Simulation summary

Hf2MoB2 (space group P4/mbm) | PBEsol, fully quasi-harmonic | fully quasi-harmonic average linear thermal expansivity at 300 K using the PBEsol functional 6.1 ×10⁻⁶ K⁻¹
Cs2K2BeP2 (space group R-3m) | r2SCAN+rVV10 | E_form -0.5 eV atom⁻¹
ZnSe, (001) plane strained biaxially by +2.4% | PBE | cell volume per atom 24 Å3/atom [measured: unstrained ZnSe (F-43m): volume 22.55 Å³/atom (diffraction)]
LiMnCrF6 (space group P312) | r2SCAN | cell volume per atom 11 Å3/atom